First-principles data

CuOsF6 in P-31c by r2SCAN+U → electric field gradient (EFG) V_zz at copper nuclei -0.18 ×10²¹ V/m², magnitude of the Cu quadrupole coupling constant 0.955 MHz, electric field gradient (EFG) V_zz at fluorine nuclei 14.7 ×10²¹ V/m², EFG asymmetry parameter η at the F site 0.19
FrTlH in R-3m by r2SCAN+rVV10 → theoretical E_g (with SOC) 0.53 eV
cubic barium disilicide, +1.2% biaxial strain in the (001) plane by PBEsol+D3(BJ)-ATM+SOC → frequency of the lowest Γ-point optical mode (negative values denote imaginary frequencies) 57.07 cm-1
α-dysprosium(III) sulfide by r²SCAN → Dy 5d orbital occupancy per atom 1.8, S 3p orbital occupancy per atom 4.7, band center ε_3p − E_VBM of occupied S states -2.36 eV
monoclinic MnTeS4 in No. 10 by r2SCAN+rVV10 → Mn 3d projected DOS at the Fermi level (states/eV per Mn atom) 0.11, Te 5s projected DOS at the Fermi level (states/eV per Te atom) 0.002, Te 5p projected DOS at the Fermi level (states/eV per Te atom) 0.013, S 3p projected DOS at the Fermi level (states/eV per S atom) 0.036
body-centered orthorhombic beryllium hydride by revPBE+D3 → V/N 6.8 Å³/atom; vs observed: volume 8.09 Å³/atom (diffraction)
rhombohedral LaGaO2 (lanthanum gallium oxide) in No. 166 by r²SCAN → enthalpy of formation -2.70 eV atom⁻¹
orthorhombic Mg-Zn-Ga compound Mg2ZnGa in No. 38 by r²SCAN → resistivity–mean free path product along the worst axis 20.7 ×10⁻¹⁶ Ω m²